Hg3(AsO4)Br in P213
functional: r2SCAN meta-GGA
pressure derivative of the band gap: 37.2 meV/GPa
theoretical volume deformation potential of the band gap aV: -2.26 eV
theoretical change in the smallest direct energy gap per unit volumetric strain: -2.33 eV
modulus of hydrostatic compression: 60.7 GPa

MnP-type PdSi in Pnma
functional: r2SCAN meta-GGA
rigidity modulus: 66.7 GPa
E-modulus: 176 GPa
Poisson ratio (ν): 0.32
D_calc: 7.56 g/cc
modulus of hydrostatic compression: 162 GPa
universal anisotropy index A^U: 1.2
experimental value: density 7.69 g/cm³

ordered Hf₁.₅Ti₀.₅CSe in P3m1
functional: r2SCAN meta-GGA
principal EFG component Vzz at the Ti site: 0.88 ×10²¹ V/m²
EFG asymmetry parameter η at the Ti site: 0.00
Ti quadrupolar coupling constant CQ (absolute value): 5.25 MHz
highest pure quadrupole resonance frequency of titanium: 1.12 MHz

Y₂Mn₂Zn₁₅ in R-3m
functional: r2SCAN meta-GGA
Mn–Mn nearest-neighbor distance: 2.53 angstrom
Zn–Zn nearest-neighbor distance: 2.55 angstrom
minimum Y–Zn interatomic distance: 3.15 angstrom

TlC₃H₂S in P-1
functional: r2SCAN meta-GGA
effective mass of electrons: 0.70 m_e

CaBr2 in R-3m
functional: rev-vdW-DF2
effective mass of electrons: 0.86 m_e

Y₅Sc₄Rh₄ in I4/m
functional: r2SCAN meta-GGA
principal EFG component Vzz at the Sc site: 2.79 ×10²¹ V/m²
EFG asymmetry parameter η at the Sc site: 0.21
Sc quadrupolar coupling constant CQ (absolute value): 14.8 MHz
highest pure quadrupole resonance frequency of scandium: 3.16 MHz
principal EFG component Vzz at the Rh site: -9.65 ×10²¹ V/m²
EFG asymmetry parameter η at the Rh site: 0.93

Sc₄HfN₅ in Immm
functional: r²SCAN, from the Fermi surface
average Drude plasma frequency: 4.42 eV

CaLa₅P₆ in C2/m
functional: r²SCAN+rVV10
unscreened Drude plasma energy: 2.40 eV
smallest principal Drude plasma energy ħω_p: 2.31 eV
lowest plasmon excitation energy: 10.54 eV
solar absorptance at zero transmittance: 69 %
luminous transmittance of a 10 nm thick film: 54 %
spectral width of the indefinite-permittivity range: 0.00 eV

(VₓFe₁₋ₓ)₂O₃ (x = 0.75) in C2/c, substitutionally disordered alloy
functional: r²SCAN+U
volume: 10.2 Å³ per atom

ScGeNbO₆ in P4₂nm
functional: r2SCAN meta-GGA
bulk modulus: 217 GPa

CsLaP₄O₁₂ in P2₁
functional: HSE06 hybrid DFT
a-axis length: 7.271 angstrom
lattice constant b: 9.343 angstrom
unit cell dimension c: 8.900 angstrom

AgInGeSe₄ in I-4, hole carriers
functional: HSE06 + SOC
S at carrier concentration 1e+18 cm⁻³ and T = 300 K: 538 uV/K
S at carrier concentration 1e+19 cm⁻³ and T = 300 K: 342 uV/K
S at carrier concentration 1e+20 cm⁻³ and T = 300 K: 168 uV/K
S at carrier concentration 1e+21 cm⁻³ and T = 300 K: 68 uV/K

Na3LiCuTeO6 in C2
functional: r2SCAN meta-GGA
net magnetization: 0.08 μ_B/atom

Pt₅GaSn in P4/mmm
functional: r2SCAN meta-GGA
ε2 at 3 eV excluding the intraband (Drude) term: 15
ε2 at 5 eV excluding the intraband (Drude) term: 6.8

beta-HfMo2O8 in C2/c, interstitial Hf
functional: r²SCAN with HSE06 band edges
(1+/0) defect level above the top of the valence band: 3.48 eV
(1+/0) defect level below the bottom of the conduction band: 0.90 eV
(0/1−) defect level above the top of the valence band: 3.90 eV
(0/1−) defect level below the bottom of the conduction band: 0.48 eV
(1−/2−) defect level above the top of the valence band: 4.13 eV
(1−/2−) defect level below the bottom of the conduction band: 0.25 eV

Ba₂SrSnO in Imma
functional: r²SCAN + SOC
remark: The undoped crystal's own electrons and holes change the coefficient by 10 μV/K or more up to 10¹⁹ per cm³ at 300 K, up to 10²⁰ at 600 K and up to 10²⁰ at 900 K, and the second set's often at heavier doping and lower temperature too. Those values, of which some even have their sign reversed, hang on the overlap, and on giving electrons and holes the same relaxation time. r2SCAN can close a real gap. HSE06 gives these bands no gap
intrinsic carrier concentration at 300 K: 5.8e+18 cm^-3
intrinsic carrier concentration at 600 K: 2e+19 cm^-3
intrinsic carrier concentration at 900 K: 4.5e+19 cm^-3

Ir₃Ga₂Al in P4/mmm
functional: r2SCAN meta-GGA
mean imaginary part of the interband dielectric function from 800 to 2500 nm: 26

Au₆In₂Ga in P-3m1
functional: r2SCAN meta-GGA
optical dielectric constant (real part, 633 nm): -11
absorptive part ε2 of the complex permittivity for 633 nm light: 12

NpCl₃ in P6₃/m
functional: SevenNet-0+D3(BJ) (machine-learned potential)
volume: 24.2 Å³ per atom
experimental value: volume 25.36 Å³/atom (diffraction)

Fe₃V(PO₄)₆ in R3
functional: HSE06 hybrid DFT
theoretical energy gap for one spin direction: 3.09 eV

CaBi₆V₄O₂₀ in P-1, Li_Ca, at the defect's most favorable μ limit
functional: r²SCAN with HSE06 band edges
remark: further charges may be stable
E_f(q = +1, EF = E_VBM): 1.16 eV
E_f(q = -1, EF = E_VBM): 2.12 eV

BaBi₂O₄ in C2/m, electrons as charge carriers
functional: HSE06 + SOC
S at carrier concentration 1e+18 cm⁻³ and T = 600 K: -598 uV/K
S at carrier concentration 1e+19 cm⁻³ and T = 600 K: -401 uV/K
S at carrier concentration 1e+20 cm⁻³ and T = 600 K: -208 uV/K
S at carrier concentration 1e+21 cm⁻³ and T = 600 K: -46 uV/K

HfFeSb in P6₃mc
functional: SCAN+rVV10
remark: doubtful
enthalpy of formation: -0.37 eV atom⁻¹

Sr2AgZn4In3 in P-4m2
functional: r2SCAN meta-GGA
minimum Zn–In interatomic distance: 2.67 angstrom
minimum Ag–Zn interatomic distance: 2.69 angstrom
minimum Sr–In interatomic distance: 3.49 angstrom

NaBiSi2O6 in C2/c
functional: r2SCAN meta-GGA
energy above the ground-state hull: 20 meV/atom
cohesion energy: 5.44 eV atom⁻¹
D_calc: 5.06 g/cc
formation energy with SOC: -2.421 eV atom⁻¹

SrRuTaO₆(0001) slab in P312, top layer half a layer of Sr, then 3 O
functional: r2SCAN meta-GGA
position of filled surface states above the valence band edge: 0.23 eV
mean of the two principal surface stresses (tension positive): -1.1 N/m

YRh₂Ga₂ in I4/mmm
functional: r2SCAN meta-GGA
average volume of yttrium atoms by Bader partitioning: 15.8 Å^3
average volume of rhodium atoms by Bader partitioning: 20.4 Å^3
average volume of gallium atoms by Bader partitioning: 15.8 Å^3

KNbS₆ in Cc
functional: r2SCAN meta-GGA
energy above the ground-state hull: 0.0 meV/atom
cohesion energy: 3.96 eV atom⁻¹
D_calc: 2.73 g/cc

TaSe2 in R-3m
functional: r²SCAN+rVV10
enthalpy of formation: -0.91 eV atom⁻¹

Mg₃Au in P6₃/mmc
functional: r2SCAN meta-GGA
volume-normalised absorption cross-section of a small spherical particle in water over 400–700 nm: 13 μm²/μm³
volume-normalised absorption cross-section of a small spherical particle in water over 700–1350 nm: 4.9 μm²/μm³

Ba₂CaReO₆ in Fm-3m
functional: r2SCAN meta-GGA
site-projected magnetic moment of Re: 0.45 μB